Computed values

Ag3AsSe3 (R3c) by DFT-r2SCAN -> formation energy -0.1 eV/atom [lab value: formation enthalpy -101.8 kJ/mol, or -0.1507 eV/atom (powder, 298 K, EMF with solid electrolyte)]
TlIBr (I-4m2) by r²SCAN+rVV10 -> magnetic moment 0.0 μB/atom
Sr2PI (R-3m) by DFT-PBEsol -> lowest optical phonon at the zone centre (negative if imaginary) 62.14 cm⁻¹, mean lattice thermal conductivity at 300 K 1.794 W/(m K), lattice thermal conductivity across the c axis at 300 K 2.067 W/(m K), lattice thermal conductivity along the c axis at 300 K 1.247 W/(m K), mean lattice thermal conductivity at 300 K with a single isotope of each element 1.796 W/(m K)
AlPS4 (P222) by r²SCAN+rVV10 -> highest vibration at Γ, without the longitudinal shift 600 cm⁻¹, strongest Raman line between 120 and 400 cm⁻¹ 155 cm⁻¹, scattering efficiency of the strongest Raman line between 120 and 400 cm⁻¹ 322.3 10⁻⁹ per cm and steradian, scattering efficiency of all the Raman lines between 120 and 400 cm⁻¹, longitudinal ones aside 674.2 10⁻⁹ per cm and steradian, share of the strongest Raman line between 120 and 400 cm⁻¹ in the spectrum's area 23 %
Na2CoTi3O8 (R3) by PBE+U -> largest spin moment on one atom 2.660 μB
TiTaS4 (P2/m) by DFT-r2SCAN -> density 4.86 g/cm³, energy above competing phases 0 meV/atom, cohesive energy 5.43 eV/atom, states at Fermi level 0.38 per eV per atom
Li4Ca3O5 (R-3m) by DFT-r2SCAN -> density 2.88 g/cm³, cohesive energy 4.82 eV/atom
4H-SiC, doped with 10^20.6 cm⁻³ Ga, grown at 2200 °C with anion share 1 by r²SCAN -> log10 of the holes per cm³ 20.60, supersaturation 0.531 eV
NaSnP (P6_3mc) by HSE06@PBE -> computed band gap 1.1 eV [lab value: optical gap 0.95 eV (from a Tauc plot for an indirect gap, at an unstated temperature, by diffuse reflectance)]
BaPbZr2O6 (R3) by DFT-HSE06 -> formation energy -3.0 eV/atom
SrMgSi (Pnma) by r²SCAN+rVV10 -> volume 25 Å³/atom
Al3P2Sb (I-4m2), +1.6% biaxial strain in the (001) plane by DFT-PBEsol -> volume 23 Å³/atom